| compound | resistivity [μΩ cm], experimental |
|---|---|
| LaFeAsO (P4/nmm, along c, 285 K) | 121000 |